Simulation summary

AuCd-type MoIr / PBEsol (remark: without LO-TO splitting) / highest Γ-point phonon frequency 227 cm-1
half-Heusler LiInGe / PET-OMAD-S (machine-learned potential) (remark: without LO-TO splitting) / highest Γ-point phonon frequency 258 cm-1
Cu3Au-type HfIr3, under biaxial strain of -1.2% in the (001) plane / PBEsol (remark: without LO-TO splitting) / highest Γ-point phonon frequency 186 cm-1
CsCl-type TiRu, under biaxial strain of +3% in the (110) plane / PBEsol (remark: without LO-TO splitting) / highest Γ-point phonon frequency 225 cm-1
RhPtCu2 [P4/mmm] / PBEsol (remark: without LO-TO splitting) / highest Γ-point phonon frequency 243 cm-1
BeSbAs [Pna2_1] / r2SCAN (remark: without LO-TO splitting) / highest Γ-point phonon frequency 508 cm-1
C15 CaPd2 [Fd-3m] / PBEsol (remark: without LO-TO splitting) / highest Γ-point phonon frequency 258 cm-1
ordered Mg0.5Zn0.5O [Pmc2_1] / PBEsol (remark: without LO-TO splitting) / highest Γ-point phonon frequency 545 cm-1
fluorite calcium difluoride / PBEsol (remark: without LO-TO splitting) / highest Γ-point phonon frequency 320 cm-1; vs experimental value: highest zone-centre phonon 320 cm⁻¹ (fluorite, Raman spectroscopy)
NbRuRhAl [P4mm] / PET-OMat-S (machine-learned potential) (remark: without LO-TO splitting) / highest Γ-point phonon frequency 341 cm-1
strontium disilicide [P-3m1] / WC (remark: without LO-TO splitting) / highest Γ-point phonon frequency 413 cm-1
sodium tetrachloroiodate [P4/mcc] / r2SCAN (remark: without LO-TO splitting) / highest Γ-point phonon frequency 271 cm-1